First-principles data

- ordered Mg0.6Hg0.4Te [I-4m2, tetragonal]: DFT (r2SCAN) formation energy per atom -0.70 eV atom⁻¹
- ZrCl2Br2 [P2/c, monoclinic]: DFT (LDA) (remark: doubtful: it includes the strain energy of another functional's geometry) formation energy per atom -1.87 eV atom⁻¹
- Y2PSe [R-3m]: DFT (r2SCAN) formation energy per atom -2.05 eV atom⁻¹
- Sr4NiRu3O12 [Im-3m, cubic]: r²SCAN+U formation energy per atom -2.12 eV atom⁻¹
- Ti5W3In2 [P6_3/mmc, hexagonal]: DFT (r2SCAN) formation energy per atom 0.02 eV atom⁻¹
- NaLi2Ca3Mg3SbAs2Te3 [P3m1]: DFT (r2SCAN) formation energy per atom -1.22 eV atom⁻¹
- CaC2-type lutetium dicarbide: HSE06+D3 formation energy per atom -0.22 eV atom⁻¹ [observed: formation enthalpy = -117 kJ/mol (298 K)]
- Cs2InP [Amm2, orthorhombic]: PBEsol+D3(BJ) formation energy per atom -0.29 eV atom⁻¹
- Ra2MgBr6 [P2_1/c, monoclinic]: r²SCAN+rVV10 formation energy per atom -2.24 eV atom⁻¹
- ScAl4Bi4 [P1]: r²SCAN+rVV10 formation energy per atom -0.14 eV atom⁻¹
- YScGe2 [Pmc2_1, orthorhombic]: DFT (r2SCAN) formation energy per atom -0.90 eV atom⁻¹
- Ag2CrInO4 [C2/m, monoclinic]: DFT (PBEsol) (remark: not the ground state) formation energy per atom -1.16 eV atom⁻¹
- NbV2Pd9 [P4/mmm]: DFT (r2SCAN) formation energy per atom -0.32 eV atom⁻¹
- Bi2S3 (bismuth sulphide) [Pnma, orthorhombic]: HSE06+D3 formation energy per atom -0.43 eV atom⁻¹ [observed: formation enthalpy = -0.2966 eV/atom (298 K, tabulated standard enthalpy of formation)]
- Ag2PuO4 [P2/m, monoclinic]: DFT (r2SCAN) formation energy per atom -1.56 eV atom⁻¹
- MgS2 [Pa-3, cubic]: r²SCANh formation energy per atom -1.14 eV atom⁻¹